DFT results

| Formula | Symmetry | Case | Functional | Remark | Result | observed |
|---|---|---|---|---|---|---|
| TaCuSi | Imma | - | r2SCAN | - | mean Bader effective charge QB of Ta 0.85 e; mean Bader effective charge QB of Cu -0.43 e; mean Bader effective charge QB of Si -0.42 e | - |
| orthorhombic Ga5P4Sb | Imm2 | -0.5% biaxial strain parallel to (100) | PBEsol+D3 | - | average volume per atom 21.5 A^3/atom | - |
| trigonal AsIn4N2P | P3m1 | - | r2SCAN | - | lowest q = 0 optical phonon frequency ν_opt (minus sign if imaginary) 35.07 cm^-1 | - |
| rhombohedral Al2Ca2Ni15 | R-3m | - | r2SCAN | - | electric field gradient Vzz at Ca 2.12 ×10²¹ V/m²; ηQ(Ca) 0.00; Ca NQCC (absolute value) 2.09 MHz; highest nuclear quadrupole resonance frequency of calcium 0.448 MHz; electric field gradient Vzz at Al 1.35 ×10²¹ V/m²; ηQ(Al) 0.00 | - |
| tetragonal Ba2NRhSb | P4/mmm | - | r²SCAN+rVV10 | - | orbital-resolved DOS at EF for Ba 5d (eV⁻¹ per Ba atom) 0.14; orbital-resolved DOS at EF for Rh 4d (eV⁻¹ per Rh atom) 0.55; orbital-resolved DOS at EF for Sb 5s (eV⁻¹ per Sb atom) 0.016; orbital-resolved DOS at EF for Sb 5p (eV⁻¹ per Sb atom) 0.62; orbital-resolved DOS at EF for N 2p (eV⁻¹ per N atom) 0.32 | - |
| orthorhombic LaMn2NP(010) surface | Cmcm | - | r2SCAN | - | surface energy per unit area 1.37 J m⁻² | - |
| trigonal Cd5SSe4 | P3m1 | - | perturbation theory (r²SCAN) | - | high-frequency dielectric constant used as input to AMSET 6.2 | - |
| Mg3Ag4Sn2 | C2/m | - | r2SCAN | - | L* 84; color coordinate a* 0.00; yellowness (b*) -3; C* 3 | - |
| tetragonal InNYZr2 | P4/mmm | - | r2SCAN | metallic, and in good metals electrons carry most of the heat | bulk-to-shear modulus ratio 2.49; longitudinal sound velocity 5.29 km/s; vt 2.71 km/s; mean acoustic wave velocity 3.03 km/s; Debye temperature 335 K; theoretical minimum κL 0.82 W m-1 K-1 | - |
| cubic sodium sulphide | - | Cu in an interstitial position, at the chemical potential limit most favorable to the defect | r²SCAN with HSE06 band edges | - | formation energy at the VBM for charge state +3 -0.01 eV; formation energy at the VBM for charge state +2 -0.77 eV; formation energy at the VBM for charge state +1 -0.23 eV; formation energy at the VBM for charge state 0 3.10 eV; formation energy at the VBM for charge state -1 6.14 eV | - |
| pyrite-type manganese disulfide | - | - | SCAN | - | isotropic shear modulus 40.6 GPa; isotropic Young's modulus 102 GPa; effective isotropic Poisson ratio 0.263; single-crystal elastic constant C11 131 GPa; single-crystal elastic constant C12 42.4 GPa; single-crystal elastic constant C13 42.4 GPa | - |
| triclinic C32H28CuN4O8 | P-1 | - | r²SCAN+rVV10 | - | average volume per atom 9.2 A^3/atom | - |
| orthorhombic CdCoMn2O8Ti2 | Imm2 | - | r²SCAN+U | - | largest atom-resolved magnetic moment 4.14 Bohr magnetons; magnetization 0.00 T; energy change from FM to the most stable non-FM ordering -35 meV per magnetic atom | - |
| Mo3SnN | Pm-3m | 119Sn Mössbauer spectrum | r2SCAN | - | δ(Sn) relative to CaSnO3 or SnO2 1.24 mm/s; tin quadrupole splitting Δ 0.00 mm/s | - |
| tetragonal OsPtSb2Zr2 | P-4m2 | - | r2SCAN | - | magnetic moment per atom 0.00 μB/atom | - |
| Mg4La2PdPt | Amm2 | - | LAK | doubtful: it includes the strain energy of another functional's geometry | E_form -0.65 eV per atom | - |
| tetragonal Al4Au4Sr | I4/m | - | r2SCAN | - | electric field gradient Vzz at Sr 6.57 ×10²¹ V/m²; ηQ(Sr) 0.00; Sr NQCC (absolute value) 48.4 MHz; highest nuclear quadrupole resonance frequency of strontium 8.07 MHz; electric field gradient Vzz at Al -1.35 ×10²¹ V/m²; ηQ(Al) 0.92 | - |
| rhombohedral Br8Rb6Sn | R-3 | - | r²SCAN+rVV10 | - | electron effective mass in the ab plane 2.4 m_e; me*[001] 2.8 m_e | - |
| FeMoO4F | C2/c | - | r²SCAN+U shifted to the HSE06 gap | - | long-wavelength limit of the optical refractive index n∞ 1.99; high-frequency dielectric constant 3.97; index of refraction at 589 nm 2.06; long-wavelength birefringence 0.114; birefringence Δn at 589 nm 0.137; Abbe number 19 | - |
| cubic Hg4S3Te | P-43m | - | PBEsol | - | transverse acoustic velocity vT in polycrystalline form 1.339 km/s; ΘD (elastic) 148.8 K | - |
| CaCuTeF | P4/nmm | -0.75% biaxial strain in the (001) plane | PBEsol | without LO-TO splitting | ω_max(Γ) 294 cm^-1 | - |
| monoclinic O6Ra3Rh | C2/m | - | HSE06 | - | computed bandgap 1.34 eV | - |
| monoclinic AlAu2In | P21/m | - | r2SCAN | - | shear modulus 21.8 GPa; Young's modulus E 60.9 GPa; Poisson's ratio (μ) 0.40; crystal density 11.7 g cm⁻³; bulk modulus B 92.1 GPa; universal anisotropic index 5.9 | - |
| amorphous In66Sn17Zn17 oxide | - | - | r²SCAN+rVV10 | a learned potential made the glass | mass per unit volume 6.741 g cm⁻³; elastic modulus 114.322 GPa; mean coordination of the cations 5.544; average bond length 2.126 Å; formation energy per atom -1.757 eV per atom | - |
| tetragonal IrPPd | P4/nmm | - | r2SCAN | - | average volume per atom 14.8 A^3/atom | - |
| RhSbSe | P213 | - | HSE06 + spin-orbit coupling | - | Seebeck coefficient S of the undoped material at 600 K 635 μV K⁻¹; Seebeck coefficient S of the undoped material at 900 K 365 μV K⁻¹ | - |
| orthorhombic F8LaNa2Tl | Pmmm | - | r2SCAN | - | E_hull 27 meV atom⁻¹; cohesive energy per atom 4.43 eV per atom; crystal density 5.37 g cm⁻³; ΔEf with SOC -3.152 eV per atom | - |
| chalcopyrite zinc germanium phosphide | - | - | r2SCAN | - | isotropic shear modulus 55.1 GPa; effective isotropic Poisson ratio 0.235; single-crystal elastic constant C11 135 GPa; single-crystal elastic constant C12 57.8 GPa; single-crystal elastic constant C13 61.6 GPa; single-crystal elastic constant C33 138 GPa | - |
| rock-salt cadmium sulphide | - | - | r2SCAN | - | average volume per atom 20.3 A^3/atom | CdS (F-43m): volume 24.81 Å³/atom (diffraction) |
| Zr2Ni3RhSi4 | P-4m2 | - | r2SCAN | - | plasma frequency ωp 2.99 eV; Fermi velocity vF (rms) 4.32 ×10⁵ m/s; ρ0 × λ 25.7 ×10⁻¹⁶ Ω m²; lowest free-carrier plasma energy 2.54 eV; largest intraband plasma frequency 3.19 eV; best-axis ρλ 22.9 ×10⁻¹⁶ Ω m² | - |
| Mg2TiTa2N6 | C2/m | electrons | HSE06 + spin-orbit coupling | - | largest ratio of power factor to scattering time at 300 K with a thermopower of at least 100 μV/K in magnitude 9.1 ×10¹⁰ W/(m K² s) | - |
| CoCu7Ga8Al8 | F-43m | - | r2SCAN | - | E_form -0.17 eV per atom | - |